DFT (PBEsol) predicts that tetragonal Nb<sub>4</sub>N<sub>5</sub> (space group I4/m) (uniaxial strain ∥ [100]: +1.5%) has a DOS within ~0.2 eV of E<sub>F</sub> of 0.218 states/eV per atom, a strain energy E<sub>s</sub> of 3.844 meV atom⁻¹ and a longitudinal stress in uniaxial tension (+) or compression (−) of 7.192 GPa.
r2SCAN with HSE06 band edges predicts that the point defect Zn<sub>i</sub> in monoclinic Zn<sub>2</sub>WO<sub>4</sub> (space group C2/c) (growth conditions giving the lowest defect formation energy) (remark: further charges may be stable) has a formation energy at the VBM for charge state 0 of 1.83 eV.
r2SCAN+rVV10 predicts that a neutral F vacancy in MnF2 (space group Pbcn) (24-atom cell) has a theoretical width of the largest electronic gap close to E<sub>F</sub> of 1.034 eV and a theoretical energy of the lowest unoccupied state relative to the highest occupied state of 0.667 eV. As measured, undoped MnF2 (rutile, P42/mnm) has a band gap of 9.0 eV.
r2SCAN+U+rVV10 predicts that trigonal Tl<sub>3</sub>CdMn<sub>2</sub>Cl<sub>9</sub> (space group P-3m1) has an energy above the hull (EAH) of 30 meV atom⁻¹, a ρ of 4.99 g cm⁻³ and a formation enthalpy with spin-orbit coupling of -1.354 eV/atom.
HSE06 hybrid DFT gives cubic Rb<sub>6</sub>O(PO<sub>4</sub>)Cl (space group F-43m) a theoretical band-gap energy of 3.00 eV.
r2SCAN meta-GGA predicts that monoclinic Ca<sub>2</sub>Si<sub>5</sub>N<sub>8</sub> (space group Cc) (remark: signs depend on the cell's orientation) has a r<sub>13</sub>^el of 0.03 pm/V, a r<sub>23</sub>^el of -0.25 pm/V, a r<sub>33</sub>^el of 0.15 pm/V, a r<sub>42</sub>^el of -0.24 pm/V, a r<sub>62</sub>^el of 0.13 pm/V and a r<sub>11</sub>^el of -0.08 pm/V.
r2SCAN+U+rVV10 predicts that tetragonal Cs<sub>2</sub>CuMnCl<sub>6</sub> (space group P4/nmm) (300 K) has a size of cubic forces relative to harmonic forces in per cent for classical thermal motion of 26, a Γ<sub>4ph</sub> as a percentage of Γ<sub>total</sub> for heat-carrying phonons of 17 and a Wigner coherence term as a percentage of total κ<sub>L</sub> of 19.
r2SCAN meta-GGA gives hexagonal Hf<sub>3</sub>Rh<sub>2</sub>Zn<sub>3</sub> (space group P-62m) a real part of the dielectric function at 633 nm of -6.3 and an optical dielectric constant (imaginary part, 633 nm) of 16.
r2SCAN meta-GGA gives tetragonal Ga<sub>2</sub>MoO<sub>6</sub> (space group P4<sub>2</sub>/mnm) a conduction-band Fröhlich electron–phonon coupling constant of 1.97, an electron polaron binding energy E<sub>p</sub> of 141 meV, a polaron effective mass m*<sub>p</sub> (electron) of 1.1 m_0, a Frohlich coupling strength for holes of 2.86, a polaron binding energy E<sub>p</sub> (holes) of 211 meV and an effective mass of the hole polaron of 3.2 m_0.
r2SCAN meta-GGA predicts that rhombohedral Ba<sub>5</sub>Sr<sub>2</sub>In<sub>5</sub> (space group R-3m) has a number of 5p electrons per barium atom in filled states of 6.0, a barium 5p band centre (filled states only, Fermi level at zero) of -14.39 eV, a number of 5s electrons per indium atom in filled states of 1.7, an indium 5s band centre (filled states only, Fermi level at zero) of -5.09 eV, a number of 5p electrons per indium atom in filled states of 2.9 and an indium 5p band centre (filled states only, Fermi level at zero) of -1.03 eV.
r2SCAN meta-GGA predicts that tetragonal Sr<sub>2</sub>OTe (space group P4/nmm) has a V/N of 27.4 Å³ per atom.
SevenNet-0 (machine-learned potential) gives hexagonal TiFeIr<sub>6</sub> (space group P-6m2) (remark: not the ground state) a frequency of the lowest Γ-point optical mode (negative values denote imaginary frequencies) of 28.83 cm-1.
r2SCAN meta-GGA predicts that the (111) surface of antiperovskite Mn3CuN (space group Pm-3m) (ending in Mn3Cu over N) has a workfunction of 4.51 eV.
HSE06 hybrid DFT predicts that trigonal NaLiZnS<sub>2</sub> (space group P3m1) has a theoretical band-gap energy of 3.04 eV. When NaLiZnS2 (alloy, P-3m1) is measured, the band gap is 3.41 eV (UV-Vis transmission).
r2SCAN meta-GGA gives Mg3In7 (space group C2/m) a B<sub>0</sub> of 46 GPa.
r2SCAN meta-GGA predicts that monoclinic CoAs<sub>2</sub> (cobalt diarsenide) (space group P2<sub>1</sub>/c) (remark: By 300 K the gap moves by over half of itself, which is too much for a theory of second order) has a temperature coefficient of the band gap at 300 K of -0.34 meV/K, a zero-point renormalization of the band gap of -63 meV, a band gap renormalization at 300 K of -129 meV, a ΔE<sub>g</sub> (0 K → 300 K) of -66 meV and an isotropic average of the electronic dielectric tensor of 27.40.
HSE06 hybrid DFT predicts that rhombohedral LiCuSn<sub>2</sub>Cl<sub>6</sub> (space group R3) has a theoretical band-gap energy of 3.62 eV.
r2SCAN+rVV10 predicts that coccinite (mercuric iodide) has an electron eff. mass (ab plane) of 0.21 m_0 and an effective electron mass in the c direction of 0.26 m_0. As measured, HgI2 (phase not stated) has an electron mass of 0.37 m_e (single crystal, in the basal plane, 1.2 K, cyclotron resonance) and an electron mass of 0.39 m_e (along c, polaron mass, at 5 K or lower, cyclotron resonance).
r2SCAN+U gives tetragonal Bi<sub>2</sub>CoO<sub>6</sub> (space group P4<sub>2</sub>/mnm) a formation energy of -1.09 eV/atom.
r2SCAN shifted to the HSE06 gap gives monoclinic Bi<sub>2</sub>O<sub>3</sub> (bismuth oxide) (space group P2<sub>1</sub>/c) a n(589 nm) at 19° from the a axis of 2.41, a principal refractive index at 589 nm (axis inclined 31° to c) of 2.45 and a n<sub>b</sub>(589 nm) of 2.51. In experiments on Bi2O3 (monoclinic, P21/c), the refractive index is 2.45 (at 589 nm, only one index listed).
r2SCAN meta-GGA predicts that tetragonal Ta<sub>6</sub>CrRh (space group I4/mmm) has an imaginary part of the interband dielectric function at 3 eV of 17 and an imaginary part of the interband dielectric function at 5 eV of 12.
r2SCAN+rVV10 gives rhombohedral K<sub>3</sub>Pu<sub>3</sub>SbSe<sub>8</sub> (space group R-3m) an abs(m<sub>spin</sub>) on Pu (SOC) of 4.43 μ_B and a net spin moment μ<sub>S</sub> from a spin-orbit calculation of 13.56 μB per formula unit.
r2SCAN meta-GGA gives monoclinic CuP<sub>3</sub>O<sub>9</sub> (space group Cc) (remark: without LO-TO splitting) a highest Γ-point phonon frequency of 1274 cm-1.
r2SCAN meta-GGA gives Ta2FeNiSn2 (space group I-42d) a V<sub>zz</sub>(Ta) of -7.47 ×10²¹ V/m², a tantalum electric field gradient (EFG) asymmetry parameter of 0.82, a Ta quadrupolar coupling constant C<sub>Q</sub> (absolute value) of 572 MHz, a position of the highest-frequency peak in the tantalum NQR spectrum of 114 MHz, a V<sub>zz</sub>(Fe) of 0.79 ×10²¹ V/m² and an iron electric field gradient (EFG) asymmetry parameter of 0.00.